First-principles data

Q: What does r2SCAN+U+rVV10 give for CsZnFe2Cl8 (C2/m, #12)?
A: The Zn 3d PDOS at E_F (states/eV/Zn atom) is 0.012, the Fe 3d PDOS at E_F (states/eV/Fe atom) is 2.94 and the Cl 3p PDOS at E_F (states/eV/Cl atom) is 0.20.

Task: estimate the r2SCAN+rVV10 result for Cs3Bi7Se12 (Cm, #8).
Answer: hull distance 3 meV per atom, atomisation energy per atom 3.12 eV atom⁻¹, crystallographic density D_x 6.43 g/cc and formation energy with SOC -0.638 eV atom⁻¹

Task: estimate the DFT-r2SCAN result for Pd3CuAg2 (P-3m1, #164).
Answer: C11 234 GPa, C12 108 GPa, C13 105 GPa, C33 251 GPa, C44 44.1 GPa and C14 22.1 GPa

Measurements on SiO2 (amorphous, fused quartz glass) find a density of 2.2 g/cm³ (293 K). Measurements on SiO2 (α) find a cohesive energy of 1851 kJ/mol, or 6.395 eV per atom (0 K, from formation enthalpies).
Task: estimate the DFT-r2SCAN result for SiO2 (C2/m, #12).
Answer: hull distance 17 meV per atom, atomisation energy per atom 6.45 eV atom⁻¹ and crystallographic density D_x 1.71 g/cc

Q: What does DFT-r2SCAN give for BaTaAsO6 (P312, #149)?
A: The static dielectric constant ε_0 is 13.7.

As measured, KYb3F10 (Fm-3m) has a volume of 13.34 Å³/atom (diffraction).
Task: estimate the DFT-r2SCAN result for cubic KYb3F10.
Answer: mean atomic volume 13.2 Å³ per atom

Q: What does PET-OMAD-S (machine-learned potential) give for ordered In0.8Ga0.2As (Imm2, #44) (-3% uniaxial strain along [100], other dimensions held)?
A: The strain energy per atom is 7.536 meV per atom and the stress along the uniaxial loading direction (positive for tension) is -3.043 GPa.

Q: What does DFT-PBEsol give for ordered Mg0.25Zn0.75Se (R3m, #160) (remark: without LO-TO splitting)?
A: The highest phonon wavenumber at q = 0 (without LO–TO splitting) is 317 1/cm.